Crystal, Space group, Case, Functional, Remark, Sommerfeld coefficient [mJ/(mol K²)], expt.
CaFeSn3, I4mm, "(100) surface, 9.4 Å film", PBEsol+DMFT, -, 40.805, -
Hf2Ti2O, No. 123, "+2% strain along the [110] axis, no transverse cell relaxation", PBEsol+DMFT, -, 10.045, -
LuRh2Ni, No. 123, -, PBEsol+DMFT, -, 14.652, -
PdSn2, No. 225, -1.5% [001] uniaxial strain, PBEsol+DMFT, -, 2.775, "PdSn2 (I41/acd): Sommerfeld coefficient 5.13 mJ/(mol K²) (at low temperatures, from the heat capacity, on a single crystal)"
FeIr3, No. 221, "ε_biax = +2.25% in the (111) plane, all other strains zero", PBEsol+DMFT, "doubtful: differences from other cells or methods may come from unequal k-meshes, smearings or other settings", 20.044, -
LaRhIn2, No. 63, -, PBEsol+DMFT, -, 4.356, -
PrCuO3, R-3c, +1.12% shear strain between [11-20] and [0001], PBEsol+DMFT, -, 4.185, -
YMnPdSi2, No. 119, -, PBEsol+DMFT, -, 17.505, -
TiNb5C2As2, Amm2, -, PBEsol+DMFT, -, 12.76, -
CoCu6, No. 166, -, PBEsol+DMFT, -, 35.357, -
RhCo7, Fm-3m, +3% biaxial strain in the (001) plane, PBEsol+DMFT, -, 117.68, -
Fe5Al6, No. 71, +0.5% equibiaxial strain in (010), PBEsol+DMFT, -, 112.3, -